First-principles data

BaMgAl3 (space group F222) by r²SCAN → average DOS within approximately ±0.4 eV of the Fermi level 0.339 states/eV per atom
melt-quenched amorphous Ge16Se64Te20 by r²SCAN with HSE06's shift (remark: a learned potential made the glass) → RI at 1550 nm 2.884
Ga4Al2InP4Sb3 (space group Cm, #8) by vdW-DF-C09 (remark: doubtful: it includes the strain energy of another functional's geometry) → E_form -0.23 eV/atom
Cu4Ca3Sr (space group P3m1, #156) by HSEsol → average DOS within approximately ±0.2 eV of the Fermi level 0.435 states/eV per atom
ScGeSbO6 (space group P4_2nm, #102), silicon dopant on an antimony site (Si_Sb) by HSE (remark: further charges may be stable) → charge-state transition level (0/−) referenced to the VBM 0.87 eV, charge-state transition level (0/−) under the CBM 2.92 eV
Ga2ZnO4 (space group Imma, #74) by r²SCAN → E_form -1.96 eV/atom
CuKTe (space group P6_3/mmc, #194) by GGA-PBEsol → lattice parameter along the a axis 4.399 Å, crystal density 4.556 g/cm³, mean nearest-neighbour distance 2.882 Å [experimental value: a = 4.46 Å]
RuBa2O5 (space group P4/mmm, #123) by r²SCAN → rigidity modulus 35.4 GPa, Young's modulus of elasticity 92.0 GPa, Poisson's ratio σ 0.30, crystal density 5.69 g/cm³, bulk modulus −V(∂P/∂V) 71.8 GPa, A_U 1.6
orthorhombic ZrCaO3 (space group Pnma, #62) by r²SCAN with spin–orbit coupling → valence-band spin splitting 0.00 meV, spin-splitting parameter α of the valence band 0.00 eV Å, CB spin splitting 0.00 meV, conduction-band spin-splitting constant α 0.00 eV Å
VCu3SeS3 (space group Cmc2_1, #36) by HSE → computed minimum direct band gap 2.06 eV, computed band gap with SOC 1.89 eV
Zn2MgSe3 (space group Cmc2_1, #36) by SevenNet-l3i5 (machine-learned potential) → Voigt–Reuss–Hill shear modulus 17.97 GPa, E_Hill 48.31 GPa, polycrystalline Poisson's ratio ν (Hill average) 0.344, v_L (polycrystal) 4.162 km/s, polycrystalline shear wave velocity 2.028 km/s, Debye temperature (elastic) 232.5 K
stannite SnCdCu2S4 (space group I-42m, #121) by MACE-MPA-0 (machine-learned potential) → atomic volume 21.8 A^3/atom
Rb2MoO6Se (space group Pnma, #62), T = 300 K by r²SCAN → cubic anharmonic force as a percentage of the harmonic force at classical thermal displacements 16
Ga2Ru (space group Fddd, #70), hole carriers by HSE06 with spin–orbit coupling → maximum power factor divided by relaxation time at 300 K 3.5 ×10¹⁰ W/(m K² s), maximum power factor divided by relaxation time at 600 K 12 ×10¹⁰ W/(m K² s), maximum power factor divided by relaxation time at 900 K 33 ×10¹⁰ W/(m K² s)
Sm2Li2Ge3 (space group Cmcm, #63) by r²SCAN → unscreened free-carrier plasma energy ħω_p 2.13 eV, lowest of the three principal unscreened plasma energies 1.46 eV, lowest plasmon excitation energy 14.87 eV, fraction of incident sunlight absorbed by an opaque specimen 52 %, visible light transmission (VLT) through a 10 nm film 23 %, width of the hyperbolic region 0.00 eV
C10H14CoN8O2 (space group C2/m, #12) by r²SCAN+rVV10 → total magnetic moment per atom 0.00 Bohr magnetons per atom
ReRb2CsO4 (space group I-42m, #121) by DFT-LDA (remark: doubtful: it includes the strain energy of another functional's geometry) → E_form -1.86 eV/atom
Cs2Te2(010) surface (space group Pbam, #55), Cs-terminated, with Te beneath by r²SCAN+rVV10 → change in distance of the outermost Cs atoms from the slab midplane on relaxation 0.03 Å
Al2Ni9Sb (space group P4/mmm, #123) by r²SCAN → bulk modulus B 197 GPa
Cd2EuAs2 (space group P-3m1, #164) by r²SCAN+rVV10 → rigidity modulus 32.6 GPa, Young's modulus of elasticity 82.2 GPa, Poisson's ratio σ 0.26, crystal density 7.10 g/cm³, bulk modulus −V(∂P/∂V) 56.8 GPa, A_U 0.14 [experimental value: bulk modulus 60 GPa (powder, room-temperature synchrotron XRD in neon to 34.6 GPa)]
CaEu2Ag3Pb3 (space group P-6m2) by r²SCAN → maximum ρλ over the transport axes 61.4 ×10⁻¹⁶ Ω m²
C8H7BrClNO (space group P2_1/c, #14) by r²SCAN+rVV10 → b-axis electron effective mass 2.5 m0, electron effective mass along a direction 12° from [101] 2.8 m0, electron effective mass m_e* at 24° from a 8.6 m0
Cu2O(SO4) (space group C2/m) by r²SCAN → E_form -1.07 eV/atom [experimental value: formation enthalpy -223.8 kcal/mol (single crystal, 298 K)]
Ni2La8C (space group C2/m, #12) by r²SCAN → elastic constant C11 33.6 GPa, elastic constant C12 11.4 GPa, elastic constant C13 16.1 GPa, elastic constant C22 60.9 GPa, elastic constant C23 15.4 GPa, elastic constant C33 32.7 GPa
Al8Ca12Sb15As (space group Pm, #6) by r²SCAN → total magnetic moment per atom 0.00 Bohr magnetons per atom
La3IrIn2 (space group Cmmm) by r²SCAN → V_zz at the In nucleus -8.22 ×10²¹ V/m², EFG asymmetry parameter η at the In site 0.89, size of the In NMR quadrupolar coupling C_Q 153 MHz, highest ν_NQR(In) 23.8 MHz
melt-quenched amorphous 83In2O3–5.7Ga2O3–11.3SiO2 (mol%) by r²SCAN+rVV10 (remark: a learned potential made the glass) → mean Z*_Ga 3.00 e, mean Z*_In 3.25 e, mean Z*_O -2.11 e, mean Z*_Si 3.31 e
Ni2SrP2 (space group I4/mmm, #139) by GGA-PBEsol → lowest zone-center optical phonon frequency (negative if imaginary) 93.97 cm⁻¹, ab-plane electron-phonon resistivity at 300 K 33.67 μΩ cm, phonon contribution to the c-axis resistivity at 300 K 56.00 μΩ cm, total EPC strength λ 0.736, average distance an electron travels between collisions at 300 K 3.308 nm
La9BaAs8SeS (space group R3m, #160) by r²SCAN+rVV10 → crystal density 5.89 g/cm³, decomposition energy (negative if stable) 14 meV atom⁻¹, atomization energy per atom 5.48 eV/atom, total DOS at the Fermi energy 0.15 per eV per atom
Ni3Y2Si (space group P6_3/mmc, #194) by r²SCAN → elastic constant C11 228 GPa, elastic constant C12 65.0 GPa, elastic constant C13 78.0 GPa, elastic constant C33 238 GPa, elastic constant C44 49.3 GPa
SiS2 (space group P3_221, #154) by DFT-LDA → atomic volume 20.2 A^3/atom [experimental value: SiS2 (I-42d): volume 21.34 Å³/atom (diffraction)]
Fe4SrBaO8 (space group P-31m, #162) by r²SCAN → antiferromagnetic-to-paramagnetic transition temperature 690 K, magnetic transition temperature from mean-field theory (MFT) 1580 K, Curie–Weiss θ -1450 K, magnon energy bandwidth 181 meV, maximum magnon velocity v_max 50 km/s